First-principles data

We ran r²SCAN on Zn at infinite dilution in Pu2C3-type yttrium sesquicarbide (remark: it replaces C) and found that its heat of solution at saturation is 2.24 eV, its change of volume is 12.8 Å³ per solute atom and its strongest binding with a neighbouring vacancy is 2.63 eV. We ran r²SCAN on tetragonal BaPt2S3 [P41212] (T/K = 600) and found that its cubic forces at classical thermal displacements percent of harmonic is 23, its four phonon percent of heat carrying phonons scattering is 18 and its tunnelling percent of conductivity is 32. When a 2D sheet of orthorhombic boron monoselenide (BSe) [Fmm2] (3L) is calculated with LDA, the surface electron affinity is 3.43 eV. We ran RPBE on the (130) surface plane of orthorhombic GeMgPt2 [Cmcm] and found that its adsorption energy of H by RPBE is -0.32 eV, its adsorption energy of S by RPBE is -0.904 eV and its adsorption energy of H less that of S by RPBE is 0.58 eV. We ran HSE06 on the (100) surface plane of orthorhombic In2Ti [Cmmm] (6.3 Å thin film) and found that its calculated band gap is 0.00 eV. We ran r2SCAN+rVV10 on rhombohedral Bi2S4Sr [R-3m] and found that its energy above hull is 63 meV/atom, its cohesive energy is 3.75 eV/atom, its density is 5.67 g/cm³ and its formation energy with spin-orbit coupling is -0.893 eV/atom. We ran r²SCAN on the (111) surface of V6GaSi [Pm-3] (ending in half a plane of Si over 3 V) and found that its tensile surface stress averaged over directions is 0.5 N/m. When monoclinic IrO7Sm3 [Pm] is calculated with r²SCAN, the density is 8.39 g/cm³. When triclinic C3H4KN9O3 [P-1] is calculated with r2SCAN+rVV10, the electrons per atom (filled shells, N 2p) is 3.0, the band centre from the valence band top (filled shells, N 2p) is -3.86 eV, the electrons per atom (filled shells, H 1s) is 0.5 and the band centre from the valence band top (filled shells, H 1s) is -5.30 eV. We ran r2SCAN+D3(BJ) on 3R-MoS2 [R3m] (+3% uniaxial strain along [11-20]) (remark: without LO-TO splitting) and found that its top optical phonon is 465 cm⁻¹. In the lab, unstrained MoS2 (P63/mmc) shows a highest zone-centre phonon of 470 cm⁻¹ (300 K, infrared reflectivity). We ran HSE06 with spin–orbit coupling on holes in TlPbI3 [Cmcm] and found that its highest power factor over relaxation time (300 K) is 9.5 ×10¹⁰ W/(m K² s), its highest power factor over relaxation time (600 K) is 17 ×10¹⁰ W/(m K² s) and its highest power factor over relaxation time (900 K) is 22 ×10¹⁰ W/(m K² s). When rhombohedral La2O6SnSr [R3] (under 4 GPa pressure) is calculated with r²SCAN, the lowest optical phonon at the zone centre (negative if imaginary) is 97.39 cm⁻¹, the mean electronic relative permittivity is 4.067, the long-wavelength refractive index (mean over directions) is 2.017 and the birefringence (extraordinary less ordinary index) is -0.077.